* VNb₄MgO₁₂ in P1, #1: HSE06 calculated Eg 1.62 eV
* MgCd₃S₂Te₂ in Pmm2, #25, +1.6% biaxial strain in the (100) plane, other dimensions held: DD-RSH-CAM calculated Eg 1.81 eV
* delafossite ScAgO₂ in R3̄m, #166: B3LYP calculated Eg 3.83 eV [experimental value: optical gap 3.8 eV (powder, diffuse reflectance)]
* orthorhombic CaHfO3 in Pnma: G0W0 with spin-orbit coupling calculated Eg 6.81 eV
* Ru₂Y₂O₇ in Fd3̄m, #227: GW (G0W0 from HSE06) calculated Eg 1.70 eV
* Hf2RhGe in P21/m: r2SCAN calculated Eg 0.00 eV
* CuCsSeBr₆ in C2, #5: HSE06 calculated Eg 1.84 eV
* ordered BaSi₀.₂₅Ge₀.₇₅ in Cm, #8, -0.8% uniaxial strain along [010]: HSE06 calculated Eg 0.00 eV
* YTaPb in P4/nmm, on the lattice of YTaGe: BEEF-vdW calculated Eg 0.00 eV
* K₆H₄ClF in C2/m, #12: HSE06 calculated Eg 4.61 eV
* BiCrOsO6 in P-31c: HSE06 calculated Eg 0.00 eV
* Mg₂SiO₄ in Fddd, #70: TASK calculated Eg 6.81 eV [experimental value: Mg2SiO4 (forsterite, Pnma): optical gap 7.5 eV (single crystal, onset of absorption, possibly excitonic, band gap may be higher, optical transmission)]
* Ag3VO4 in Cmcm: HSE06 calculated Eg 2.56 eV
* tetragonal scheelite VBiO₄ in I4₁/a, #88: DD-r²SCANH calculated Eg 3.67 eV
* AlVNbTi in F4̄3m, #216: r2SCAN calculated Eg 0.00 eV
* Ag₃Pt in Pm3̄m, #221, -1% uniaxial strain along [001]: vdW-DF2 calculated Eg 0.00 eV